Computed values

tetragonal MnNi₂Pt in #123, transition: Curie by PBE force theorem -> Curie-Weiss temperature Θ_CW from force-theorem exchange parameters 877 K, magnon bandwidth W (force theorem) 154 meV, spin-wave stiffness constant (magnetic force theorem) 371 meV Å²
hexagonal Li₂MnAgB₄ in #187 by r2SCAN+rVV10 (remark: the magnetic order is undecided) -> maximum local magnetic moment 2.72 μ_B, μ_0M_s 0.38 T, magnitude of the spin polarisation P at the Fermi energy 30 %, lowest energy among non-FM spin configurations, referenced to FM -0.1 meV per magnetic atom
monoclinic Hf₂PoBr₆ in #12 by HSE06 hybrid DFT -> calculated smallest valence-to-conduction band separation at the same k-point 1.83 eV
monoclinic Li₃TcO₅ in #9 by r2SCAN meta-GGA -> calculated bandgap energy 2.05 eV
rhombohedral Sc₂O₃ in #167 by HSE06 hybrid DFT -> calculated bandgap energy 6.03 eV; vs expt.: Sc2O3 (Ia-3): band gap 5.7 eV
trigonal MgCd₂S₃ in #156 by PW91 -> cell volume per atom 24.8 Å³/atom
rhombohedral HfVN₂ in #160 by HSE06 hybrid DFT -> calculated bandgap energy 0.00 eV
delafossite AgInO2 in R-3m, -1% biaxial strain in the (0001) plane by vdW-DF-cx -> calculated min. direct gap 1.080 eV; vs expt.: unstrained AgInO2 (3-layer polytype, R-3m): smallest direct gap 3.0 eV (powder, diffuse reflectance)
tetragonal Cu₂CdO₂ in #92 by HSE06 hybrid DFT -> calculated smallest valence-to-conduction band separation at the same k-point 1.42 eV
hexagonal ordered Na₀.₅Li₂.₅N in #191 by r2SCAN meta-GGA -> calculated bandgap energy 0.62 eV
brucite (MgH₂O₂), +2% biaxial strain in the (0001) plane by PBE+D3(BJ) -> cell volume per atom 8.2 Å³/atom; vs expt.: unstrained MgH2O2 (P-3m1): volume 8.15 Å³/atom (diffraction)
tetragonal Nb₅Te₄ in #87 by r2SCAN+rVV10 -> enthalpy of formation -0.46 eV atom⁻¹
triclinic MoRe₃O₈ in #1 by r2SCAN meta-GGA -> cell volume per atom 10.8 Å³/atom
rhombohedral graphite (C) in R-3m, sheet, 3 layers by DFT-LDA -> cleavage energy 0.13 J/m²
CaZrSiO5 in P-1 by r2SCAN meta-GGA -> elastic shear modulus 67 GPa, Young's modulus 168 GPa
CdGeO₃ ilmenite in #148 by r2SCAN meta-GGA -> bulk elastic modulus 176 GPa
spinel ZnCo₂O₄ by r2SCAN+U -> crystal density 6.25 g/cc, energy relative to competing phases -47 meV per atom
trigonal Hf₂CoCuSn₂ in #156 by r2SCAN meta-GGA -> cell volume per atom 18.2 Å³/atom
rhombohedral ordered Mg₀.₅Zn₀.₅Se in #166 by GGA-PBEsol -> enthalpy of formation -0.81 eV atom⁻¹
trigonal YZrNbN₃ in #156 by r2SCAN+rVV10 -> enthalpy of formation -1.77 eV atom⁻¹
InAlPAs in P3m1, -1.2% biaxial strain in the (0001) plane by HSE06@PBE -> calculated bandgap energy 2.00 eV
CsCo3S4 in Ima2 by r2SCAN meta-GGA -> crystal density 3.47 g/cc, energy relative to competing phases 56 meV per atom, cohesive energy (E_coh) 4.00 eV atom⁻¹
Na2SO4 in I-4 by r2SCAN meta-GGA -> high-frequency dielectric constant ε_∞ 2.07, lowest optical phonon frequency 94 cm-1, highest zone-centre phonon wavenumber with the longitudinal-optical (LO) correction 1180 cm-1, inverse effective dielectric constant (1/ε_∞ − 1/ε_0) 0.333
MgCl2·6H2O in C2/m by r2SCAN+D3 -> crystal density 1.66 g/cc, energy relative to competing phases 1 meV per atom; vs expt.: density 1569 kg/m³ (293 K)